Calculated properties

formula & space group & case & functional & V/N [Å³ per atom] & measured \\
\hline
beta-LiAg & No. 221 & (110) biaxial strain, ε = +1% & GGA-PBEsol & 15.1 & unstrained LiAg (Pm-3m): volume 15.90 Å³/atom (diffraction) \\